{"formula": "NiRhSn2", "sg": "Pnnm", "xc": "r2SCAN meta-GGA", "N(EF) with SOC [per eV per atom]": 0.44}
{"formula": "KCu4As2", "sg": "R-3m", "xc": "r2SCAN meta-GGA", "number of electrons in occupied 4p states per As atom": 4.3, "EF-referenced center of mass of the occupied As 4p partial DOS [eV]": -3.36}
{"formula": "Cr3TeI7", "sg": "P3m1", "xc": "r²SCAN+U+rVV10", "electron band mass [m0]": 0.81}
{"formula": "Hf4MnSb2", "sg": "I4/mcm", "xc": "r2SCAN meta-GGA", "formation energy [eV per atom]": -0.47}
{"formula": "Nb0.75Ta0.25As", "sg": "I41md", "case": "random alloy", "xc": "r2SCAN meta-GGA", "enthalpy of mixing [meV/atom]": -1.1, "interaction parameter Ω [eV per shared site]": -0.012, "crystallographic density Dx [g/cm^3]": 9.00, "V/V_Vegard − 1 [%]": 0.0}
{"formula": "Pb2Hg2ZnS5", "sg": "I-4m2", "xc": "DFT (PBEsol)", "formation energy [eV per atom]": -0.33}
{"formula": "PrZnSbO", "sg": "P4/nmm", "case": "(102)-oriented surface, ZnO-terminated, with Sb beneath, from the bulk band edges", "xc": "r2SCAN meta-GGA", "remark": "4f levels left out", "surface ionization energy [eV]": 3.78}
{"formula": "NH4H2PO3", "sg": "P21/c", "xc": "r²SCAN+rVV10", "C46 [GPa]": -3.9}
{"formula": "YTaBi2O8", "sg": "Immm", "xc": "OFR2", "remark": "doubtful: it includes the strain energy of another functional's geometry", "energy difference ΔE with respect to the Cmmm ordered configuration [meV/atom]": -4.664}
{"formula": "PuZrB4", "sg": "P6/mmm", "xc": "r2SCAN meta-GGA", "absolute value of the nuclear quadrupole coupling constant of boron [MHz]": 0.282, "highest NQR transition frequency for B [MHz]": 0.142}
{"formula": "orthorhombic barium metasilicate", "xc": "r2SCAN meta-GGA", "Fröhlich binding energy for holes [meV]": 677, "electron Fröhlich polaron binding energy [meV]": 141}
{"formula": "RbPuO(AsO4)", "sg": "C2/c", "xc": "r²SCAN shifted to the HSE06 gap", "theoretical blueshift of the absorption onset from the bandgap [eV]": 0.42, "threshold energy for direct absorption of 10 per micrometer [eV]": 3.24, "linear absorption coefficient (direct transitions, 589 nm) [per μm]": 0.00, "ideal solar cell efficiency for a 0.5 μm thick absorber with direct absorption only [%]": 3.0}
{"formula": "KNaS2O7", "sg": "P-1", "xc": "r2SCAN meta-GGA", "V/N [Å³ per atom]": 13.9, "observed": "volume 14.00 Å³/atom (diffraction)"}
{"formula": "Li5Ca9(BO3)7F2", "sg": "P1", "xc": "r2SCAN meta-GGA", "E above hull [meV/atom]": 5, "cohesive energy [eV per atom]": 6.02, "crystallographic density Dx [g/cm^3]": 2.76}
{"formula": "CaAuZn2Si", "sg": "I4mm", "xc": "r2SCAN meta-GGA", "unscreened intraband plasma energy [eV]": 5.81, "lowest unscreened intraband plasma energy over electric-field directions [eV]": 4.98, "lowest volume plasmon energy Ep [eV]": 12.45, "solar absorptance at zero transmittance [%]": 43, "T_vis of a 10 nm film [%]": 21, "hyperbolic spectral bandwidth Δ(ħω) [eV]": 0.00}
{"formula": "Bi3AlSe6", "sg": "Cmc21", "xc": "r²SCAN+rVV10", "electron density-of-states effective mass [m0]": 0.60, "CB effective density of states at room temperature [cm^-3]": 1.2e+19, "energy offset of the second conduction band from the first [eV]": 0.00, "effective mass of holes [m0]": 0.90, "hole density-of-states effective mass [m0]": 1.2, "effective density of states at the valence band edge at room temperature [cm^-3]": 3.5e+19}
{"formula": "CrIr8", "sg": "I4/mmm", "case": "193Ir Mössbauer spectrum", "xc": "r2SCAN meta-GGA", "mean isomer shift δ with respect to metallic iridium [mm/s]": 0.29}
{"formula": "Sr2Rh3AgBi4", "sg": "P-4m2", "xc": "r²SCAN+rVV10", "CIE 1976 lightness": 72, "a* value": 1, "CIELAB b* (+ yellow, − blue)": 18, "C*ab": 18}
{"formula": "Sc2Pt3CuSi4", "sg": "P-4m2", "xc": "r2SCAN meta-GGA", "mean imaginary part of the interband dielectric function from 800 to 2500 nm": 26}
{"formula": "Ni2In3", "sg": "P-3m1", "case": "-1% (11-20) biaxial strain", "xc": "DFT (PBEsol)", "lowest q = 0 optical phonon frequency ν_opt (minus sign if imaginary) [cm-1]": 111.7}
{"formula": "Y2Mg3Pd2", "sg": "C2/m", "xc": "r2SCAN meta-GGA", "number of electrons in occupied 4d states per Y atom": 2.3, "EF-referenced center of mass of the occupied Y 4d partial DOS [eV]": -1.87, "number of electrons in occupied 4d states per Pd atom": 9.5, "EF-referenced center of mass of the occupied Pd 4d partial DOS [eV]": -3.45}
{"formula": "Ti2CBi", "sg": "Pmmn", "xc": "r²SCAN+rVV10", "N(EF) with SOC [per eV per atom]": 0.37}
{"formula": "Tl2MnSb2Se6", "sg": "C2/m", "xc": "r²SCAN+rVV10", "principal EFG component Vzz at the Sb site [×10²¹ V/m²]": -0.65, "ηQ(Sb)": 0.49, "absolute value of the nuclear quadrupole coupling constant of antimony [MHz]": 8.51, "highest NQR transition frequency for Sb [MHz]": 2.45}
{"formula": "InSbS", "sg": "Cm", "case": "valence-band holes", "xc": "r²SCAN + SOC", "remark": "The undoped crystal's own electrons and holes change the coefficient by 10 μV/K or more up to 10¹⁸ per cm³ at 900 K, and the second set's often at heavier doping and lower temperature too. Those values hang on the gap, and on giving electrons and holes the same relaxation time. r2SCAN usually makes a gap too narrow. HSE06 gives these bands a gap of 1.22 eV", "S at carrier concentration 1e+18 cm⁻³ and T = 900 K [μV K⁻¹]": 537, "S at carrier concentration 1e+19 cm⁻³ and T = 900 K [μV K⁻¹]": 434, "S at carrier concentration 1e+20 cm⁻³ and T = 900 K [μV K⁻¹]": 240, "S at carrier concentration 1e+21 cm⁻³ and T = 900 K [μV K⁻¹]": 93}